Calculated properties

NaLiRa<sub>2</sub>F<sub>6</sub> (space group No. 123) by r2SCAN => static permittivity 18.7
Si<sub>4</sub>C<sub>3</sub>Ge (space group No. 25) by TPSS => density of states within about 0.4 eV of the Fermi level 0.104 states/eV per atom
YScGaN<sub>3</sub> (space group No. 156), -2.25% biaxial strain parallel to (0001) by PBEsol => elastic constant C13 116.9 GPa, elastic constant C33 431.6 GPa, elastic constant C44 85.59 GPa, energy relative to the unstrained cell 17.27 meV/atom, mean in-plane stress, positive in tension -10.70 GPa, Poisson's ratio (Hill average) 0.304
Sc7Mg3Zr2Si8 (space group P2/m) by r2SCAN => energy of formation -0.73 eV per atom
RaAuH2 (space group I4/mcm) by PBEsol => phonon-limited resistivity at 300 K along the best direction 29.80 μΩ cm, ratio of the highest to the lowest resistivity by direction 1.69, phonon-limited resistivity at 77 K by Ziman's formula 7.12 μΩ cm, rise of the phonon-limited resistivity with temperature at 300 K 0.408 % per K, Drude lifetime of the electrons at 300 K 7.4 fs, plasma energy in PBEsol 4.38 eV
Pb<sub>3</sub>ScCl<sub>9</sub> (space group No. 148) by a learned potential, harmonic, on a structure that the potential relaxed and DFT didn't => lowest optical phonon at Γ (negative if imaginary) by a learned potential -14 cm⁻¹, highest phonon at Γ without the LO shift by a learned potential 316 cm⁻¹, lowest phonon among the waves that double the cell (negative if imaginary) by a learned potential -20 cm⁻¹, most imaginary phonon (negative, or 0 if there is none) by a learned potential -20 cm⁻¹, top of the phonon spectrum by a learned potential 357 cm⁻¹
Ga2SbAs (space group I-42d) by r2SCAN+rVV10 => calculated band gap 0.69 eV [observed: GaAs0.5Sb0.5 (alloy, F-43m): band gap 0.81 eV]
tantalum(IV) sulfide (TaS<sub>2</sub>), sheet, 180°-twisted bilayer with S in the hollow position by rev-vdW-DF2 => work function 6.17 eV
Zr<sub>2</sub>Os<sub>3</sub>Al (space group No. 194) by r2SCAN => largest atomic moment 0.50 μB, magnetisation 0.18 T, size of the spin polarisation at Fermi level 15 %, lead of parallel spins over the best other order 2 meV per magnetic atom
CsTlTe<sub>2</sub> (space group No. 119) by r2SCAN+rVV10 => bulk modulus 23 GPa
Ca<sub>3</sub>PbS (space group No. 221) by r2SCAN with spin-orbit coupling => inversion energy by r2SCAN (negative if inverted) -0.13 eV
AgTmTe2 (space group P3m1) by HSE06 (remark: 4f levels left out) => calculated band gap 1.74 eV
Hf<sub>2</sub>ZrCN<sub>2</sub> (space group No. 156) by PET-OMat-S (machine-learned potential) => elastic constant C44 164.4 GPa, Poisson's ratio (Hill average) 0.230, longitudinal speed of sound in a polycrystal 6.237 km/s, transverse speed of sound in a polycrystal 3.692 km/s, elastic Debye temperature 529.5 K
RuNaF6 (space group F-43m) by r2SCAN => density 3.26 g/cm³, cohesive energy 3.82 eV/atom
rhodium aluminide (RhAl) (space group No. 166) by PBE (remark: doubtful) => density of states within about 0.4 eV of the Fermi level 0.301 states/eV per atom
MgAs (space group No. 225) by r2SCAN => energy of formation -0.35 eV per atom
rock-salt TiC (space group Fm-3m), +1.6% biaxial strain in the (110) plane by GFN1-xTB (tight binding) => volume 10.0 Å³ per atom [observed: unstrained TiC (Fm-3m): volume 10.13 Å³/atom (diffraction)]
Ni<sub>3</sub>In<sub>2</sub>Ga (space group No. 187) by phonons alone in PBEsol, at 300 K => mean free path of electrons at 300 K 14.6 nm
1T-platinum ditelluride by rev-vdW-DF2 => net moment 0.00 μB per atom
LiBaP (space group P63/mmc) by r2SCAN => net moment 0.00 μB per atom
Tl<sub>2</sub>CdSnTe<sub>4</sub> (space group No. 121), [110] axis strained by +1.5%, remaining dimensions unchanged by LDA => calculated smallest direct gap 0.541 eV
Ag3Sn (space group Pm-3m) by PET-OMAD-S (machine-learned potential) => energy of formation -0.03 eV per atom [observed: Ag3Sn (ε, Pmmn): formation enthalpy -16.7 kJ/mol, or -0.0433 eV/atom (298 K, nominal composition Ag0.744Sn0.256, tin solution calorimetry)]
Rb<sub>3</sub>Fe<sub>2</sub>Br<sub>2</sub>Cl<sub>7</sub> (space group No. 12) by r2SCAN+U+rVV10 => energy of formation -1.55 eV per atom
Hg7Al2Cl8 (space group P-1) by r2SCAN+D4 => density 6.20 g/cm³, energy above competing phases 6 meV/atom